Crystal & Space group & System & Functional & Volume [Å³/atom] & lab value \\
\hline
Zr2Si & I4/mmm & - & r2SCAN & 19.5 & Zr2Si (I4/mcm): volume = 19.39 Å³/atom (diffraction) \\
MgGe$_{2}$ & R$\bar{3}$m & - & LDA & 20.1 & - \\
WNbSiC$_{3}$ & P3m1 & +0.8% equibiaxial strain in (10$\bar{1}$0) & HSE06 & 12.4 & - \\
ZnCoVTi$_{2}$Si & Cmcm & - & r2SCAN & 13.9 & - \\
InNi$_{2}$Zr$_{2}$ & P4/mbm & - & r2SCAN & 17.1 & - \\
GaCuGeTe$_{4}$ & I$\bar{4}$ & - & r2SCAN+rVV10 & 29.0 & - \\
Nb$_{2}$SiC & P6$_{3}$/mmc & +2% equibiaxial strain in (0001) & PBEsol & 13.9 & - \\
Au$_{2}$Pd$_{3}$Ti & Cmmm & - & EAM (force field) & 16.2 & - \\
AlCr$_{2}$TiC$_{2}$ & P6$_{3}$/mmc & pressurized to 10 GPa & PBEsol & 10.1 & - \\
PuKCs$_{2}$O$_{5}$ & Immm & - & r2SCAN+U & 20.8 & - \\
GaNaSe$_{2}$ & P$\bar{3}$m1 & - & BEEF-vdW & 22.6 & - \\
Cu$_{5}$AuPt$_{2}$ & I4/mmm & - & PET-OMAD-S (machine-learned potential) & 13.1 & - \\